compound & symmetry & case & theory & volume [Å³/atom] & measured \\
\hline
NaLaSe4 & P4/nbm & - & r2SCAN+rVV10 & 25.6 & - \\
K2Cd2STeSe & Cm & - & HSE06 & 32.2 & - \\
Na3MnSiO4(CO3) & P2_1/m & - & r2SCAN+U & 11.6 & - \\
Sc2MgSn2 & Cmc2_1 & - & r2SCAN & 23.9 & - \\
C12H8Br2AuN4 & P-1 & - & HSE06+D3(BJ) & 12.6 & - \\
KRbCu2C4 & P4/mmm & 2 + 2 superlattice & PET-MAD-S 1.6+D3(BJ) (machine-learned potential) & 23.3 & - \\
Cs2CaCl2I2 & I4/mmm & +3% uniaxial strain along [100] & PBEsol & 40.0 & - \\
Zn2NiMn3O8 & C2/m & - & r2SCAN+U & 10.5 & - \\
Zr3PdPt2InAl2 & Amm2 & - & r2SCAN & 18.3 & - \\
ZnScAsSe & R3m & - & PET-OMat-S (machine-learned potential) & 26.4 & - \\
D022 NbNi3 & - & -1.5% biaxial strain in the (001) plane & PET-MAD-S 1.6 (machine-learned potential) & 11.9 & unstrained NbNi3 (I4/mmm): volume = 12.14 Å³/atom (diffraction) \\
MnFeCo14 & Cmmm & - & r2SCAN & 11.2 & - \\
Pb2SnSSe2 & P-3m1 & -1% biaxial strain in the (10-10) plane & optB86b-vdW & 27.2 & - \\
body-centered cubic Ag3PO4 & - & +0.75% biaxial strain in the (001) plane & r2SCAN & 13.7 & unstrained Ag3PO4 (P-43n): volume = 13.68 Å³/atom (diffraction) \\
K2VS3 & P-1 & - & r2SCAN+rVV10 & 26.8 & - \\
SrLaCuN2 & P4/nmm & - & r2SCAN & 17.8 & - \\